First-principles data

formula; space group; system; method; result; experiment
MoReS4; #9; nanosheet, 1-layer-thick film; r²SCAN+D3(BJ); cleavage energy 0.46 J/m²; -
ordered ZnS0.25Se0.75; #8; -; Stillinger-Weber (force field); volume 22.1 Å³ per atom; -
Cs2LiScCl6; #225; -; HSE06; net magnetic moment 0.00 μB per atom; -
ThSnTe; #129; -; r²SCAN; theoretical band gap 0.00 eV; -
Ba4Mg2P3Cl3; C2/m; -; SevenNet-l3i5 (machine-learned potential); lowest optical phonon at the zone centre (negative if imaginary) -37.29 cm⁻¹; -
2H-SnS2; P-3m1; -; PBEsol on HSE06 bands with spin–orbit coupling; "electron mobility at 300 K (mean over directions) 75.82 cm²/(V s); electron mobility at 300 K (in the basal plane) 80.36 cm²/(V s); electron mobility at 300 K (along c) 66.75 cm²/(V s); electron mobility at 300 K (in the strained plane, on average) 80.36 cm²/(V s); electron mobility at 300 K (normal to the strained plane) 66.75 cm²/(V s); hole mobility at 300 K (mean over directions) 15.77 cm²/(V s)"; electron mobility 50 cm²/(V s) (single crystal), electron mobility 51.5 cm²/(V s) (295 K, Hall mobility, highest value in a review's table)
Bi2CdHfO6; #7; -; HSE06; net magnetic moment 0.00 μB per atom; -
AuInSn; C2/m; (001) surface, 11.6 Å film; PBE; work function 4.08 eV; -